Crystal & Symmetry & Case & Method & Remark & Result & lab value \\
\hline
Zr3HfSi5Se & Cmcm & - & DFT-r2SCAN & - & magnetic moment 0.00 μB/atom & - \\
InSe2H & Cc & - & r²SCAN+rVV10 & - & electron effective mass 0.19 m_e & - \\
Np2AgK3S6 & C2/m & - & r²SCAN+rVV10 & - & distance to the next valence band of its spin 0.00 eV & - \\
VTa2Ge6 & C222 & - & SevenNet-l3i5 (machine-learned potential) & - & bulk modulus 125 GPa & - \\
ordered Si0.5Sn0.5O2 & P21/c & - & DFT-HSE06 & - & computed band gap 4.05 eV & - \\
MnLiNa2F5 & Ima2 & (100)-oriented surface & r²SCAN+U & - & surface energy 0.43 J/m2 & - \\
Ga2Se2S & Imm2 & at 300 K & r²SCAN+rVV10 & - & lattice thermal conductivity within one 100 nm grain (a) 9.8 W/(m K); lattice thermal conductivity within one 100 nm grain (b) 4.0 W/(m K); lattice thermal conductivity within one 100 nm grain (c) 3.7 W/(m K) & - \\
Ni6Ca3Ge2 & Im-3m & - & DFT-r2SCAN & - & field gradient Vzz (Ca) 3.52 ×10²¹ V/m²; field gradient's asymmetry (Ca) 0.00; quadrupole coupling size (Ca) 3.47 MHz; highest NQR line (Ca) 0.744 MHz; field gradient Vzz (Ni) -3.14 ×10²¹ V/m²; field gradient's asymmetry (Ni) 0.13 & - \\
CuAu-ordered InGaP2 & P-4m2 & holes & r²SCAN+SOC & - & highest power factor over relaxation time (with a coefficient of at least 100 microvolt per K, 300 K) 9.4 ×10¹⁰ W/(m K² s); highest power factor over relaxation time (with a coefficient of at least 100 microvolt per K, 600 K) 38 ×10¹⁰ W/(m K² s) & - \\
HgLi2GeS2Se2 & Fmm2 & - & DFT-PBEsol & doubtful & hole mass (harmonic mean over directions) 0.477 m_e & - \\
LaCuTa2O7Cl & P4/mmm & - & DFT-r2SCAN & - & volume 14.6 Å³/atom & - \\
AlMo2TiC2 MAX phase & - & - & DFT-r2SCAN & - & formation energy -0.56 eV/atom & - \\
SnRb2Cl2Br4 & C2/m & - & DFT-HSE06 & - & computed band gap 2.73 eV & - \\
LaYIr2Ga2 & P-3m1 & - & DFT-r2SCAN & - & bulk modulus 110 GPa & - \\
AuCuSi2 & P2/m & - & DFT-r2SCAN & - & plasma frequency 4.59 eV; rms Fermi velocity 10.2 ×10⁵ m/s; resistivity times mean free path 24.7 ×10⁻¹⁶ Ω m²; lowest plasma frequency 3.72 eV; highest plasma frequency 5.34 eV; resistivity times mean free path along best axis 20.2 ×10⁻¹⁶ Ω m² & - \\
Fe5NbP6O24 & P1 & - & r²SCAN+U & - & nearest neighbours (P–O) 1.50 Å; nearest neighbours (Fe–O) 1.91 Å; nearest neighbours (Nb–O) 1.91 Å & - \\
ordered GaTe0.5S0.5 & P63mc & +2.4% biaxial strain in the (0001) plane, other dimensions held & MACE-MPA-0+D3(BJ) (machine-learned potential) & - & lowest optical phonon at the zone centre (negative if imaginary) 18.46 cm⁻¹ & - \\
VTeSe & C2/m & - & r²SCAN+rVV10 & - & field gradient Vzz (Se) -7.31 ×10²¹ V/m²; field gradient's asymmetry (Se) 0.05 & - \\
L12 Fe3Ga & Pm-3m & - & DFT-r2SCAN & - & permittivity at 633 nm (ε1) -18; permittivity at 633 nm (ε2) 28 & - \\
CoReY & Imma & (101)-oriented surface & DFT-r2SCAN & - & work function 2.53 eV & - \\
tetragonal Heusler SnFeRh2 & - & - & B3LYP & - & lattice constant a 4.213 Å; lattice constant c 7.013 Å & a = 4.15, c = 6.91 Å \\
AlGaPt2La & P4/nmm & - & DFT-r2SCAN & elastically unstable & density 10.7 g/cm³ & - \\
InRbCs2P2 & Ibam & rubidium on the cesium site, in the growth that favours it most & r²SCAN+rVV10 with HSE06 band edges & - & formation energy with Fermi level in mid gap 0.05 eV & - \\
SnNi2Ca2 & Immm & - & DFT-r2SCAN & - & resistivity times mean free path along worst axis 34.5 ×10⁻¹⁶ Ω m² & - \\